Calculated properties

DFT-PBEsol gives CdZn2STe2 (I-4m2) (+1.5% uniaxial strain along [001]) a volume of 26.7 Å³/atom. DFT-r2SCAN predicts that ordered Ir2Si0.5Ge0.5 (Pmn21, No. 31) has a volume of 13.9 Å³/atom. DFT-HSE06 predicts that VCu2LiSe2S2 (P2, No. 3) has a volume of 23.3 Å³/atom. DFT-r2SCAN predicts that CrSn3P6O24 (R3, No. 146) has a volume of 13.3 Å³/atom. DFT-r2SCAN predicts that Cu2GaAlO4 (P-3m1) has a volume of 10.4 Å³/atom. DFT-r2SCAN predicts that Cu4SiGeTe6 (Cm, No. 8) has a volume of 26.4 Å³/atom. DFT-PBEsol predicts that AuPt (P4/nmm, No. 129) (4 + 4 superlattice) has a volume of 16.0 Å³/atom. PET-MAD-S 1.6 (machine-learned potential) gives Sc2TaRu3Si3 (Amm2) a volume of 15.1 Å³/atom. PET-OMAD-S (machine-learned potential) gives Cd3Hg3Se2Te2S2 (Cm) a volume of 29.1 Å³/atom. vdW-DF3-opt1 gives PbGaLaCa (Amm2, No. 38) a volume of 29.1 Å³/atom. N12 gives In2Ga3As3Sb2 (R3m) a volume of 27.2 Å³/atom. r²SCAN+rVV10 predicts that AgTlI2 (I4/mcm, No. 140) has a volume of 32.9 Å³/atom. Measurements on AgTlI2 (I4/mcm) find a volume of 33.30 Å³/atom (diffraction). r²SCAN+rVV10 predicts that ZrAuTlTe3 (P21/m, No. 11) has a volume of 29.4 Å³/atom. DFT (LDA) gives KHg2-type Al2Sr a volume of 23.6 Å³/atom. r²SCAN+U predicts that Li3Al2VO6 (C2/m) has a volume of 8.4 Å³/atom. DFT-r2SCAN predicts that Sr2Pd4Sn3As (P-4m2) has a volume of 22.7 Å³/atom. DFT-r2SCAN predicts that ordered Mg0.5Zn1.5Au (Immm, No. 71) has a volume of 16.9 Å³/atom. DFT-r2SCAN gives NaSr2SbO4 (Pmn21) a volume of 16.4 Å³/atom. DFT-r2SCAN gives PtMgO2 (Cmmm, No. 65) a volume of 11.2 Å³/atom. r²SCAN+rVV10 gives KGd3O2NI3 (Fmmm) a volume of 26.5 Å³/atom. r²SCAN+rVV10 gives Rb2Se5 (P212121, No. 19) a volume of 31.3 Å³/atom. Experimentally, it has a volume of 32.22 Å³/atom (diffraction). r²SCAN+rVV10 gives Tl3NaSb2Te6 (C2/m, No. 12) a volume of 31.8 Å³/atom. DFT-HSE06 predicts that SnY2CaO6 (R3, No. 146) (+3% biaxial strain in the (10-10) plane) has a volume of 14.3 Å³/atom. DFT-r2SCAN gives Heusler Co2FeGe (Fm-3m, No. 225) a volume of 11.6 Å³/atom.